crystal  symmetry  case  functional  result  lab value
Y3O4Cl  Cmcm  -  r2SCAN  constant-volume heat capacity (Cv, 50 K) 32.8 J/(mol K); constant-volume heat capacity (Cv, 100 K) 78.4 J/(mol K); constant-volume heat capacity (Cv, 200 K) 136.0 J/(mol K); constant-volume heat capacity (Cv, 298 K) 164.0 J/(mol K); constant-volume heat capacity (Cv, 600 K) 188.8 J/(mol K); constant-volume heat capacity (Cv, 1000 K) 195.2 J/(mol K)  -
monoclinic Ce₂AlGe₆  C2/m  -  r2SCAN  E_above_hull 0.0 meV/atom; cohesion energy 4.36 eV/atom; D(E_F) 0.38 per eV per atom; Sommerfeld constant without mass enhancement 8.10 mJ/(mol K²); calculated density 6.41 g/cm3  -
RbGeH  P21/m  -  r2SCAN+rVV10, quasi-harmonic to first order, at constant pressure, with the electrons' part, if any  C_p(300 K) from r2SCAN 57.6 J/(mol K)  -
loellingite FeAs₂  -  at 4 GPa  PET-OMAD-S (machine-learned potential)  lowest q = 0 optical phonon frequency ν_opt (minus sign if imaginary) 114.5 cm⁻¹; coefficient of linear expansion at room temperature averaged over the three principal axes 7.620 10⁻⁶/K; Grüneisen parameter at room temperature 1.413; C_p at room temperature 68.13 J/(mol K); third-law entropy at 298.15 K 77.88 J/(mol K)  FeAs2 (Pnnm) at ambient pressure: heat capacity 17.8 cal/(mol K) (283 to 373 K), standard entropy 80.1 J/(mol K) (298.15 K, evaluated compilation)
tetragonal Sc₂TiN₃  I4/mmm  -  r2SCAN  E_above_hull 22 meV/atom; cohesion energy 6.60 eV/atom; D(E_F) 0.23 per eV per atom; Sommerfeld constant without mass enhancement 3.18 mJ/(mol K²); calculated density 4.67 g/cm3  -
rock-salt YSe  Fm-3m  -  r2SCAN  vibrational entropy S_vib at T = 50 K 9.8 J/(mol K); vibrational entropy S_vib at T = 100 K 29.2 J/(mol K); vibrational entropy S_vib at T = 200 K 58.0 J/(mol K); vibrational entropy S_vib at T = 298 K 76.8 J/(mol K); vibrational entropy S_vib at T = 600 K 110.8 J/(mol K); vibrational entropy S_vib at T = 1000 K 136.2 J/(mol K)  -
orthorhombic MgCd₂ZnO₄  Imma  -  r2SCAN  constant-volume heat capacity (Cv, 50 K) 28.8 J/(mol K); constant-volume heat capacity (Cv, 100 K) 80.0 J/(mol K); constant-volume heat capacity (Cv, 200 K) 144.0 J/(mol K); constant-volume heat capacity (Cv, 298 K) 169.6 J/(mol K); constant-volume heat capacity (Cv, 600 K) 191.2 J/(mol K); constant-volume heat capacity (Cv, 1000 K) 196.8 J/(mol K)  -
CaPu2F7  R-3m  -  r2SCAN+U  E_above_hull 76 meV/atom; D(E_F) 0.87 per eV per atom; Sommerfeld constant without mass enhancement 20.5 mJ/(mol K²); calculated density 6.79 g/cm3; DOS at E_F with SOC 0.78 per eV per atom  -
Ti4NbIn5  P4/mmm  -  r2SCAN  E_above_hull 19 meV/atom; cohesion energy 3.94 eV/atom; D(E_F) 0.52 per eV per atom; Sommerfeld constant without mass enhancement 12.4 mJ/(mol K²); calculated density 7.41 g/cm3  -
tetragonal CrRh₄ZnGa₂  P4/mmm  -  r2SCAN  E_above_hull 0.0 meV/atom; cohesion energy 4.64 eV/atom; D(E_F) 0.62 per eV per atom; Sommerfeld constant without mass enhancement 11.76 mJ/(mol K²); calculated density 10.32 g/cm3  -
PbPdF4  I4/mcm  -  r2SCAN  constant-volume heat capacity (Cv, 50 K) 43.2 J/(mol K); constant-volume heat capacity (Cv, 100 K) 81.6 J/(mol K); constant-volume heat capacity (Cv, 200 K) 118.2 J/(mol K); constant-volume heat capacity (Cv, 298 K) 132.6 J/(mol K); constant-volume heat capacity (Cv, 600 K) 145.2 J/(mol K); constant-volume heat capacity (Cv, 1000 K) 148.2 J/(mol K)  -
orthorhombic Rb₂MnO₃  Cmcm  -  r2SCAN+U  vibrational entropy S_vib at T = 50 K 22.8 J/(mol K); vibrational entropy S_vib at T = 100 K 62.4 J/(mol K); vibrational entropy S_vib at T = 200 K 124.8 J/(mol K); vibrational entropy S_vib at T = 298 K 171.6 J/(mol K); vibrational entropy S_vib at T = 600 K 265.8 J/(mol K); vibrational entropy S_vib at T = 1000 K 339.6 J/(mol K)  -
monoclinic NiAsS  P2₁/c  -  r2SCAN  E_above_hull 9 meV/atom; cohesion energy 3.86 eV/atom; D(E_F) 0.37 per eV per atom; Sommerfeld constant without mass enhancement 2.61 mJ/(mol K²); calculated density 5.83 g/cm3  NiAsS (phase not stated): density 5.9 g/cm³
hexagonal LiV₂B₆  P6/mmm  -  r2SCAN  E_above_hull 33 meV/atom; cohesion energy 5.93 eV/atom; D(E_F) 0.28 per eV per atom; Sommerfeld constant without mass enhancement 6.03 mJ/(mol K²); calculated density 4.12 g/cm3  -
hexagonal ZrAuIn  P6₃mc  -  r2SCAN  E_above_hull 74 meV/atom; cohesion energy 4.38 eV/atom; D(E_F) 0.27 per eV per atom; Sommerfeld constant without mass enhancement 1.92 mJ/(mol K²); calculated density 10.58 g/cm3; heat of formation with spin-orbit effects included -0.573 eV/atom  -
scheelite-type SrMoO₄  -  element: Sr  r2SCAN+U, harmonic, at constant volume  r2SCAN+U harmonic constant-volume heat capacity at 298 K 114.0 J/(mol K)  heat capacity 117.1 J/(mol K) (298 K)
tetragonal Be₂GeO₄  I4̄  -  first-order quasi-harmonic phonons in HSE06 (with r2SCAN's k-mesh correction)  HSE06 direction-averaged linear CTE at room temperature 3.8 10⁻⁶/K; HSE06 mean CLTE, 300 K to 1000 K 6.4 10⁻⁶/K; mode-averaged Gruneisen parameter ⟨γ⟩ from HSE06 at room temperature 0.62; HSE06 thermal pressure coefficient at room temperature 1.64 MPa/K; HSE06 bulk modulus (Reuss average) at room temperature 142.4 GPa; HSE06 isobaric heat capacity at room temperature 102.9 J/(mol K)  -
orthorhombic Ca₃ReN₃  Cmcm  -  r2SCAN, harmonic  ω_upper/ω_lower of the lowest phonon gap (r2SCAN, 1 if none) 1.3; zero-point energy E_ZP from r2SCAN phonons 55.4 meV/atom; vibrational contribution to the entropy at 298 K using the r²SCAN functional 158.2 J/(mol K)  -
tetragonal TiFeCo₂  P4/mmm  -  r2SCAN  E_above_hull 57 meV/atom; cohesion energy 4.96 eV/atom; D(E_F) 0.58 per eV per atom; Sommerfeld constant without mass enhancement 5.44 mJ/(mol K²); calculated density 7.47 g/cm3  -
tetragonal MgCu₂WN₄  I4̄2m  -  PBEsol+DMFT  Sommerfeld coefficient γ 10.392 mJ/(mol K²)  -
ZnIn2Sn  P4/mmm  -  r2SCAN  E_above_hull 141 meV/atom; cohesion energy 2.25 eV/atom; D(E_F) 0.45 per eV per atom; Sommerfeld constant without mass enhancement 4.20 mJ/(mol K²); calculated density 7.28 g/cm3; heat of formation with spin-orbit effects included 0.134 eV/atom  -
La5Sc4Ag4  I4/m  -  r2SCAN  E_above_hull 48 meV/atom; cohesion energy 3.76 eV/atom; D(E_F) 0.81 per eV per atom; Sommerfeld constant without mass enhancement 24.7 mJ/(mol K²); calculated density 5.94 g/cm3  -
tetragonal KSb₄F₁₃  I4̄  -  r2SCAN  vibrational entropy S_vib at T = 50 K 79 J/(mol K); vibrational entropy S_vib at T = 100 K 205 J/(mol K); vibrational entropy S_vib at T = 200 K 409 J/(mol K); vibrational entropy S_vib at T = 298 K 556 J/(mol K); vibrational entropy S_vib at T = 600 K 846 J/(mol K); vibrational entropy S_vib at T = 1000 K 1071 J/(mol K)  -
orthorhombic Ti₂CoP  Amm2  -  PBEsol+DMFT  Sommerfeld coefficient γ 15.636 mJ/(mol K²)  -